Simulation summary

antiperovskite K$_3$AuO, (001) in-plane biaxial strain of -1.5% | MACE-MPA-0+D3(BJ) (machine-learned potential) | volume per atom: 27.0 Å³/atom [observed: unstrained K3AuO (Pm-3m): volume = 28.78 Å³/atom (diffraction)]
MgOs2O6 [P42/mnm] | r2SCAN meta-GGA | density ρ: 8.55 g/cc | cohesive energy per atom: 5.47 eV per atom
Sc2TiSiO7 [Cm] | SevenNet-0 (machine-learned potential) | compression modulus: 134 GPa
OsAl2 [I4/mmm], -1% biaxial strain in the (110) plane | GW (G₀W₀@PBEsol) | calculated smallest valence-to-conduction band gap at the same k-point: 1.932 eV
CaNbN2 [R-3m] | DFT (PBEsol) | resistivity of a square wire of width 8 nm at 300 K: 67.5 μΩ cm
Si with 25% Ge, doped with 10^19.3 cm⁻³ Ga, grown at 900 °C | HSE (25% exact exchange in Si, 33% in Ge) defect energies with mass action | log10 of the free hole concentration p in cm⁻³: 19.30 | log₁₀(solubility/cm⁻³): 19.91 | dopant supersaturation: -0.288 eV
(11$\bar{2}$6)-oriented KN$_3$ surface [R$\bar{3}$m] | r2SCAN+rVV10 | surface energy σ: 0.27 J m-2
NaRhSb [P4/nmm] | r2SCAN meta-GGA | volume per atom: 22.3 Å³/atom
NaFe$_2$F$_6$ [P312] | a learned potential, quasi-harmonic to first order, on a structure that the potential relaxed and DFT didn't | MLIP-predicted CLTE at T = 300 K, averaged over the three axes: 21.6 ppm/K | Grüneisen parameter γ at 300 K (MLIP): 0.88 | thermal pressure coefficient αK_T at 300 K (MLIP): 2.42 MPa/K | a-axis CTE at 300 K (MLIP): 5.5 ppm/K | coefficient of thermal expansion in the b direction at 300 K calculated with a machine learning interatomic potential: 5.5 ppm/K | MLIP-predicted c-axis CTE at 300 K: 53.9 ppm/K
NaCl-type RbH | PET-OMAD-S (machine-learned potential) | longitudinal acoustic velocity (polycrystalline average): 3.155 km/s | transverse sound velocity v$_t$ of the polycrystalline aggregate: 1.815 km/s | elastic Debye temperature θ$_D$: 202.2 K
Hf$_2$Si [I4/mcm] | r2SCAN meta-GGA | volume per atom: 18.5 Å³/atom
Bi(NH$_3$)$_2$I$_3$ [C2/m] | HSE06+D3 | calculated minimum vertical gap between the valence and conduction bands: 1.18 eV | density ρ: 4.30 g/cc | ΔE vs. competing phases: 45 meV/atom